DFT results

- GdZnSn2 (space group P4/nmm): DFT (r2SCAN) net moment 0.0 μB per atom
- rutile-type NiF2, temp. 600 K: r²SCAN+U lattice thermal conductivity (a) 6.6 W/(m K), lattice thermal conductivity (b) 6.6 W/(m K), lattice thermal conductivity (c) 11 W/(m K)
- monoclinic CrO2F2(100) surface (space group P21/c), F termination above F and Cr, from the bulk band edges: r²SCAN+rVV10 surface electron affinity 6.0 eV
- tetragonal NaTeI4 (space group I-4m2): r²SCAN+rVV10 mean Bader basin volume (Na) 9.5 Å³, mean Bader basin volume (Te) 26.7 Å³, mean Bader basin volume (I) 48.9 Å³
- orthorhombic HoAsS (space group Pnma), temp. 300 K: DFT (r2SCAN) (remark: metallic, and in good metals electrons carry most of the heat; the lattice part leaves out scattering by electrons, so may be too high) lattice thermal conductivity within one 100 nm grain (a) 2.4 W/(m K), lattice thermal conductivity within one 100 nm grain (b) 8.9 W/(m K), lattice thermal conductivity within one 100 nm grain (c) 8.0 W/(m K)
- TiMoCN (space group I-4m2): PET-MAD-S 1.6 (machine-learned potential) lowest optical phonon at the zone centre (negative if imaginary) -191.9 cm⁻¹
- tetragonal TiNi2Ir (space group P4/mmm): DFT (r2SCAN) (remark: metallic, and in good metals electrons carry most of the heat) bulk over shear modulus 1.96, longitudinal sound speed 5.82 km/s, transverse sound speed 3.20 km/s, mean sound speed 3.57 km/s, Debye temperature 458 K, minimum lattice thermal conductivity 1.3 W/(m K)
- hexagonal PbTe (space group P63/mmc): DFT (r2SCAN) bulk modulus 42 GPa [measured: PbTe (rock salt, Fm-3m): bulk modulus = 45.6 GPa (0 K, ultrasonic wave velocity in single crystal)]
- rock-salt ScS (space group Fm-3m): r²SCAN-L density of states within about 0.4 eV of the Fermi level 0.562 states/eV per atom
- hexagonal RbPbSb (space group P63mc): DFT (r2SCAN) r2SCAN gap without the coupling 0.56 eV
- orthorhombic K2Te3 (space group Pnma), Te monovacancy, 4c site (0.24, 0.25, 0.79), most favorable growth conditions for this defect: r²SCAN+rVV10 with HSE06 band edges (remark: further charges may be stable) formation energy with Fermi level at valence band top (charge 0) 0.70 eV, formation energy with Fermi level at valence band top (charge -1) 1.81 eV, formation energy with Fermi level at valence band top (charge -2) 2.77 eV
- monoclinic As2Se2S (space group C2/m): r²SCAN+rVV10 hole mass (at 25° from a) 0.50 m_e, hole mass (along b) 0.77 m_e, hole mass (at 25° from the normal to the ab plane) 1.5 m_e